We ran r²SCAN+D4 on InAlPSb (Pmm2) and found that its formation energy is -0.3 eV/atom.
We ran r²SCAN+D3(BJ) on thiourea phase V (CH4N2S) (external pressure of 4.5 GPa) (remark: without LO-TO splitting) and found that its highest zone-center phonon is 3539 cm-1. Experiment gives CH4N2S (Pnma) at ambient pressure a highest zone-centre phonon of 3377 cm⁻¹ (powder, FTIR transmission).
We ran r2SCAN meta-GGA on RuB (Immm) and found that its interband ε2 (3 eV) is 11 and its interband ε2 (5 eV) is 13.
When the Ti-Zn-In compound Ti3Zn2In2 (Cmmm) is calculated with r2SCAN meta-GGA, the electrons per atom (filled shells, In 5p) is 2.7 and the band centre from the Fermi level (filled shells, In 5p) is -3.18 eV.
We ran r²SCAN+SOC on n-type carriers in La2GaN3 (lanthanum gallium nitride) (C2/c) and found that its highest power factor over relaxation time (with a coefficient of at least 100 microvolt per K, 300 K) is 9.7 ×10¹⁰ W/(m K² s).
We ran r²SCAN+rVV10 on Rb2U3Se8 (rubidium uranium selenide) (C2/m) and found that its effective density of valence states at 300 K is 1.3e+20 per cm³, its distance to the next valence band of its spin is 0.46 eV and its distance to the valence top of the other spin is 0.77 eV.
We ran rMGGAC on MoWTe4 (molybdenum tungsten telluride) (P-6m2) (1:1 superlattice) (remark: doubtful) and found that its hole mass (harmonic mean over directions) is 1.229 m_e.
When K3Ti(O2)2F3 (Cmcm) is calculated with r²SCAN shifted to the HSE06 gap, the onset of direct absorption at 1 per μm is 4.68 eV, the computed onset above band gap is 0.08 eV, the onset of direct absorption at 10 per μm is 4.82 eV, the direct absorption at 589 nm is 0.00 per μm and the efficiency of an ideal solar cell 0.5 μm thick by direct absorption is 0.0 %.
When n-type carriers in Mg4GeSi (P4/mmm) is calculated with r²SCAN+SOC (remark: The undoped crystal's own electrons and holes change the coefficient by 10 μV/K or more up to 10¹⁹ per cm³ at 600 K and up to 10¹⁹ at 900 K, and the second set's often at heavier doping and lower temperature too. Those values hang on the gap, and on giving electrons and holes the same relaxation time. r2SCAN usually makes a gap too narrow. HSE06 gives these bands a gap of 0.39 eV), the Seebeck coefficient at 600 K (doping 1e+18 per cm³) is -92 μV/K, the Seebeck coefficient at 600 K (doping 1e+19 per cm³) is -250 μV/K and the Seebeck coefficient at 600 K (doping 1e+20 per cm³) is -138 μV/K.
We ran r²SCAN+U+rVV10 on C4H8CrO5 (C2/c) and found that its electrons per atom (filled shells, O 2p) is 4.8 and its band centre from the valence band top (filled shells, O 2p) is -5.27 eV.
We ran r2SCAN meta-GGA on the Ti-Mo-Rh compound Ti3Mo5Rh2 (P4/mmm) (spin-orbit: if heavy) and found that its phonon-limited resistivity at 300 K along the best direction is 33.78 μΩ cm, its ratio of the highest to the lowest resistivity by direction is 2.67, its phonon-limited resistivity at 77 K by Ziman's formula in r2SCAN, with any correction for spin-orbit coupling is 6.28 μΩ cm, its rise of the phonon-limited resistivity with temperature at 300 K in r2SCAN, with any correction for spin-orbit coupling is 0.367 % per K, its Drude lifetime of the electrons at 300 K in r2SCAN, with any correction for spin-orbit coupling is 7.5 fs and its plasma energy in r2SCAN, with any correction for spin-orbit coupling is 3.90 eV.
When RbVCl5 (rubidium vanadium chloride) (Imm2) is calculated with r²SCAN+U+rVV10, the field gradient Vzz (Rb) is -2.73 ×10²¹ V/m², the field gradient's asymmetry (Rb) is 0.62, the quadrupole coupling size (Rb) is 8.83 MHz, the highest NQR line (Rb) is 4.69 MHz, the field gradient Vzz (V) is 9.44 ×10²¹ V/m² and the field gradient's asymmetry (V) is 0.72.